First-principles data

B2 Li1 Ni3 (space group P6222)
functional: DFT-PBE
volume per atom: 9.7 Å3/atom

ZrWAlC (space group P-6m2)
functional: DFT-PBE
volume per atom: 15.2 Å3/atom

Ge1 Li2 O3 (space group Cmc21)
functional: DFT-PBE
calculated energy gap: 3.81 eV
experiment: optical gap 6.0 eV

V2FeH6 (space group Fm-3m)
functional: DFT-r2SCAN
magnetic moment per atom: 0.67 μB/atom